Compound & Space group & Theory & Result & measured \\
\hline
Y5MgGa4 & P4/mmm & DFT-r2SCAN & field gradient Vzz (Mg) 1.04 ×10²¹ V/m²; field gradient's asymmetry (Mg) 0.00; quadrupole coupling size (Mg) 5.02 MHz; highest NQR line (Mg) 1.51 MHz & - \\
orthorhombic CaN$_4$ScZr$_2$ & Imma & DFT-r2SCAN & field gradient Vzz (Ca) 0.97 ×10²¹ V/m²; field gradient's asymmetry (Ca) 0.31; quadrupole coupling size (Ca) 0.954 MHz; highest NQR line (Ca) 0.202 MHz; field gradient Vzz (Sc) 0.76 ×10²¹ V/m²; field gradient's asymmetry (Sc) 0.54 & - \\
monoclinic B$_2$Cr$_3$Mo$_2$ & C2/m & DFT-r2SCAN & field gradient Vzz (Mo) 2.81 ×10²¹ V/m²; field gradient's asymmetry (Mo) 0.96; quadrupole coupling size (Mo) 1.49 MHz; highest NQR line (Mo) 0.398 MHz; field gradient Vzz (B) 0.21 ×10²¹ V/m²; field gradient's asymmetry (B) 0.22 & - \\
tetragonal AlGaMgTe$_4$ & I-4 & r²SCAN+rVV10 & field gradient Vzz (Mg) 0.30 ×10²¹ V/m²; field gradient's asymmetry (Mg) 0.00; quadrupole coupling size (Mg) 1.45 MHz; highest NQR line (Mg) 0.435 MHz; field gradient Vzz (Ga) 0.83 ×10²¹ V/m²; field gradient's asymmetry (Ga) 0.00 & - \\
monoclinic CeClF$_4$Na & C2/m & DFT-r2SCAN & field gradient Vzz (Na) -1.44 ×10²¹ V/m²; field gradient's asymmetry (Na) 0.96; quadrupole coupling size (Na) 3.62 MHz; highest NQR line (Na) 2.07 MHz; field gradient Vzz (Ce) 12.7 ×10²¹ V/m²; field gradient's asymmetry (Ce) 0.75 & - \\
cubic BaF$_6$Ti & Fm-3m & DFT-r2SCAN & field gradient Vzz (Ba) 0.00 ×10²¹ V/m²; field gradient Vzz (Ti) 0.00 ×10²¹ V/m²; field gradient Vzz (F) 5.55 ×10²¹ V/m²; field gradient's asymmetry (F) 0.00 & - \\
monoclinic AcLiO$_4$Te & P2$_1$/m & DFT-r2SCAN & field gradient Vzz (Li) -0.153 ×10²¹ V/m²; field gradient's asymmetry (Li) 0.36; quadrupole coupling size (Li) 0.148 MHz; highest NQR line (Li) 0.076 MHz; field gradient Vzz (Ac) -20.0 ×10²¹ V/m²; field gradient's asymmetry (Ac) 0.31 & - \\
CaMgSi2O6 & C2/c & DFT-r2SCAN & field gradient Vzz (Ca) 2.96 ×10²¹ V/m²; field gradient's asymmetry (Ca) 0.26; quadrupole coupling size (Ca) 2.92 MHz; highest NQR line (Ca) 0.622 MHz; field gradient Vzz (Mg) -3.72 ×10²¹ V/m²; field gradient's asymmetry (Mg) 0.16 & field gradient asymmetry 0.75 (for Mg, by magic-angle-spinning NMR, on a powder) \\
monoclinic Ce$_2$MgRb$_3$S$_6$ & C2/m & r²SCAN+rVV10 & field gradient Vzz (Mg) 0.18 ×10²¹ V/m²; field gradient's asymmetry (Mg) 0.12; quadrupole coupling size (Mg) 0.864 MHz; highest NQR line (Mg) 0.258 MHz & - \\
Mn3Sn2Se2 & R-3m & DFT-r2SCAN & field gradient Vzz (Mn) -4.33 ×10²¹ V/m²; field gradient's asymmetry (Mn) 0.11; quadrupole coupling size (Mn) 34.5 MHz; highest NQR line (Mn) 10.3 MHz; field gradient Vzz (Se) 2.78 ×10²¹ V/m²; field gradient's asymmetry (Se) 0.69 & - \\
triclinic Br$_2$Cl$_4$HfSe$_4$ & P-1 & r²SCAN+rVV10 & field gradient Vzz (Hf) -20.2 ×10²¹ V/m²; field gradient's asymmetry (Hf) 0.81; quadrupole coupling size (Hf) 1644 MHz; highest NQR line (Hf) 327 MHz; field gradient Vzz (Br) 12.4 ×10²¹ V/m²; field gradient's asymmetry (Br) 0.95 & - \\
orthorhombic CoPTa & Pnma & DFT-r2SCAN & field gradient Vzz (Ta) -8.77 ×10²¹ V/m²; field gradient's asymmetry (Ta) 0.93; quadrupole coupling size (Ta) 673 MHz; highest NQR line (Ta) 131 MHz; field gradient Vzz (Co) 1.67 ×10²¹ V/m²; field gradient's asymmetry (Co) 0.54 & - \\
orthorhombic Ag$_2$F$_5$In & Pnma & DFT-r2SCAN & field gradient Vzz (Ag) -3.28 ×10²¹ V/m²; field gradient's asymmetry (Ag) 0.76; field gradient Vzz (In) -5.36 ×10²¹ V/m²; field gradient's asymmetry (In) 0.11; quadrupole coupling size (In) 100 MHz; highest NQR line (In) 16.7 MHz & - \\
LuNi5 & P6/mmm & DFT-r2SCAN & field gradient Vzz (Lu) 17.1 ×10²¹ V/m²; field gradient's asymmetry (Lu) 0.00; quadrupole coupling size (Lu) 1442 MHz; highest NQR line (Lu) 309 MHz & - \\
monoclinic C$_6$H$_6$AgNO$_2$ & P2$_1$/c & r²SCAN+rVV10 & field gradient Vzz (Ag) -15.6 ×10²¹ V/m²; field gradient's asymmetry (Ag) 0.35; field gradient Vzz (N) -4.47 ×10²¹ V/m²; field gradient's asymmetry (N) 0.94; quadrupole coupling size (N) 2.21 MHz; highest NQR line (N) 2.18 MHz & - \\
orthorhombic LaLiSn$_2$ & Cmcm & DFT-r2SCAN & field gradient Vzz (Li) 0.03 ×10²¹ V/m²; field gradient Vzz (La) -3.07 ×10²¹ V/m²; field gradient's asymmetry (La) 0.10; quadrupole coupling size (La) 15.3 MHz; highest NQR line (La) 3.27 MHz & - \\
cubic Be$_2$Cu & Fd-3m & DFT-r2SCAN & field gradient Vzz (Cu) 0.00 ×10²¹ V/m²; field gradient Vzz (Be) -0.36 ×10²¹ V/m²; field gradient's asymmetry (Be) 0.00; quadrupole coupling size (Be) 0.460 MHz; highest NQR line (Be) 0.230 MHz & - \\
rhombohedral AuNiPt$_2$ & R-3m & DFT-r2SCAN & field gradient Vzz (Ni) -1.77 ×10²¹ V/m²; field gradient's asymmetry (Ni) 0.00; quadrupole coupling size (Ni) 6.94 MHz; highest NQR line (Ni) 3.47 MHz & - \\
tetragonal Pt$_6$YZn & P4/mmm & DFT-r2SCAN & field gradient Vzz (Y) -0.95 ×10²¹ V/m²; field gradient's asymmetry (Y) 0.00; field gradient Vzz (Zn) -0.43 ×10²¹ V/m²; field gradient's asymmetry (Zn) 0.00; quadrupole coupling size (Zn) 1.25 MHz; highest NQR line (Zn) 0.376 MHz & - \\
monoclinic CGa$_2$Ru$_2$Y$_2$ & C2/m & DFT-r2SCAN & field gradient Vzz (Y) -2.06 ×10²¹ V/m²; field gradient's asymmetry (Y) 0.17; field gradient Vzz (Ru) -0.65 ×10²¹ V/m²; field gradient's asymmetry (Ru) 0.53; quadrupole coupling size (Ru) 7.28 MHz; highest NQR line (Ru) 2.08 MHz & - \\
triclinic C$_{13}$H$_{18}$N$_6$O & P-1 & r²SCAN+rVV10 & field gradient Vzz (O) 15.7 ×10²¹ V/m²; field gradient's asymmetry (O) 0.99; quadrupole coupling size (O) 9.74 MHz; highest NQR line (O) 2.58 MHz & - \\
monoclinic BiLiNa$_4$O$_5$ & C2/m & DFT-r2SCAN & field gradient Vzz (Li) 0.42 ×10²¹ V/m²; field gradient's asymmetry (Li) 0.49; quadrupole coupling size (Li) 0.410 MHz; highest NQR line (Li) 0.213 MHz; field gradient Vzz (Bi) 51.2 ×10²¹ V/m²; field gradient's asymmetry (Bi) 0.12 & - \\
orthorhombic AlBiO$_4$ & Cmmm & DFT-r2SCAN & field gradient Vzz (Bi) -22.7 ×10²¹ V/m²; field gradient's asymmetry (Bi) 0.67; quadrupole coupling size (Bi) 232 MHz; highest NQR line (Bi) 37.2 MHz; field gradient Vzz (Al) 1.69 ×10²¹ V/m²; field gradient's asymmetry (Al) 0.06 & - \\
orthorhombic AuSiY$_2$ & Amm2 & DFT-r2SCAN & field gradient Vzz (Si) -1.81 ×10²¹ V/m²; field gradient's asymmetry (Si) 0.47 & - \\